Computed values

formula  symmetry  system  functional  remark  result  observed
zinc phosphorus triselenide  P-31m, #162  -  r2SCAN+rVV10  -  mean atomic volume 23 Å3/atom  -
Hg2NbCl7  Cc  -  r2SCAN+rVV10  -  ΔH_f -1.2 eV/atom  -
wurtzite GaP  P63mc  -  GW (G0W0 from PBE)  -  theoretical direct gap E_g,dir 2.133 eV  GaP (P63mc): band gap 2.19 eV (nanostructure, film, 10 K, photoluminescence excitation)
fcc silver  -  -  r2SCAN  -  mean atomic volume 17 Å3/atom  volume 17.05 Å³/atom (293 K, diffraction)
SnH2·NH3·H2O  P21, #4  -  HSE06  -  theoretical band gap 3.0 eV  -
CoTi2S4  Fd-3m, #227  -  PBEsol  the magnetic order is undecided  largest atom-resolved magnetic moment 1.11 Bohr magnetons; μ_0M_s 0.11 T; magnitude of the spin polarization at the Fermi level 73 %; energy by which FM order is favored over the best competing order 4 meV per magnetic atom  -
Ti2AlC MAX phase  -  (0001) plane strained biaxially by -1%  PBEsol  -  a-axis lattice constant 3.007 Å; c lattice constant 13.69 Å; ρ 4.172 g/cm^3; average nearest-neighbor distance ⟨d_NN⟩ 2.276 Å; minimum distance from Ti to its nearest neighbors 2.080 Å; maximum distance from Ti to its first-shell neighbors 2.080 Å  unstrained Ti2AlC (P63/mmc): a = 3.04, c = 13.6 Å (powder, XRD), density 4.11 g/cm³
actinium oxide  P-3m1, #164  -  HSE06  -  mean atomic volume 18 Å3/atom  volume 18.16 Å³/atom (diffraction)
CaHgCl4  P21/c, #14  -  r2SCAN+rVV10  -  decomposition energy ΔE_d (compound minus competing phases) 40 meV per atom  -
ReGe2  I4/mmm, #139  -  r2SCAN  -  net spin moment 0.0 Bohr magnetons per atom  -
SrCuScSe3  Cmcm  -  HSE06  -  ΔH_f -1.7 eV/atom  -
sodium metaborate  Cmc21, #36  -  HSE06  -  theoretical band gap 5.9 eV  -
NiIrZn2  Fm-3m, #225  compare: structure  PBEsol against the same structure  -  PBEsol energy above the lower-energy polymorph reported for this attempt 15 meV per atom  -
cubic indium phosphide  F-43m, #216  -  r2SCAN  doubtful  static ε_r 13  static permittivity 12.61 (298 K, infrared)
AuTa  P4/mmm, #123  -  PBEsol  -  ρ 18.53 g/cm^3; average nearest-neighbor distance ⟨d_NN⟩ 2.867 Å; a-axis lattice constant 2.867 Å; c lattice constant 4.122 Å; average Ta-site bond length (12 nearest neighbors) 2.883 Å  -
LiPb3  Pm-3m, #221  -  r2SCAN  -  theoretical band gap 0.0 eV  -
ε-FeSi  P213  -1.5% uniaxial strain along [111]  PBEsol  doubtful: the gap is so narrow that the bands may be crossed or inverted  theoretical direct gap E_g,dir 0.140 eV  unstrained FeSi (P213): smallest direct gap 0.08 eV (single crystal, 4.2 K, infrared reflectivity and THz spectroscopy)
Th3Pd3Hg  R-3, #148  -  PBE  -  ρ 11.89 g/cm^3; decomposition energy ΔE_d (compound minus competing phases) 73 meV per atom; atomisation energy per atom 4.94 eV/atom; density of states at the Fermi level 0.99 per eV per atom  -
Ba7NbSi2N9  P21/m  -  r2SCAN  -  net spin moment 0.0 Bohr magnetons per atom  -
LaTcSi3  I4mm  -  r2SCAN  -  elastic shear modulus 46.6 GPa; Young's modulus E 122 GPa  -
WMn3B4  Cm, #8  -  r2SCAN  -  net spin moment 0.9 Bohr magnetons per atom  -
UFeB2  Pnma, #62  -  r2SCAN  -  elastic shear modulus 91.7 GPa; Young's modulus E 229 GPa  -
Sr6PdPt  R-3, #148  -  r2SCAN, for the best-conducting or the mean polarisation  -  energy of the first plasmon for the polarisation of highest conductivity or averaged over polarisations 5.22 eV  -
HgSnN2  R3m, #160  -  PBEsol  -  a-axis lattice constant 3.570 Å; c lattice constant 17.67 Å; ρ 8.873 g/cm^3; average nearest-neighbor distance ⟨d_NN⟩ 2.108 Å; min. internuclear distance 2.021 Å  -
Rb2KYF6  P21/c, #14  -  r2SCAN  -  bulk modulus K 34 GPa  -
chalcopyrite copper indium sulfide  I-42d, #122  -  r2SCAN  -  ρ 4.75 g/cm^3; decomposition energy ΔE_d (compound minus competing phases) -57 meV per atom; atomisation energy per atom 3.69 eV/atom  density 4.75 g/cm³ (chalcopyrite)
Ta2Ni2Ru  I4/mmm, #139  -  r2SCAN  -  elastic shear modulus 82 GPa; Young's modulus E 222 GPa  -
ordered MoS1.5Se0.5  P3m1, #156  -  HSE06@PBE  -  theoretical band gap 1.2 eV  MoS1.5Se0.5 (alloy, P63/mmc): optical gap 1.79 eV (1 layer, photoluminescence)
MgZn4S3O2  Imm2  -  r2SCAN  -  static ε_r 9  -
DyRh4Pb  P63mc  -  r2SCAN  -  ρ 12.47 g/cm^3; density of states at the Fermi level 0.874 per eV per atom  -
GdNiC2  Cc  -  r2SCAN  -  elastic shear modulus 96 GPa; Young's modulus E 241 GPa  -
K3NbWO7  Cmc21, #36  -  r2SCAN  -  ρ 4.93 g/cm^3; decomposition energy ΔE_d (compound minus competing phases) 36 meV per atom; atomisation energy per atom 5.58 eV/atom  -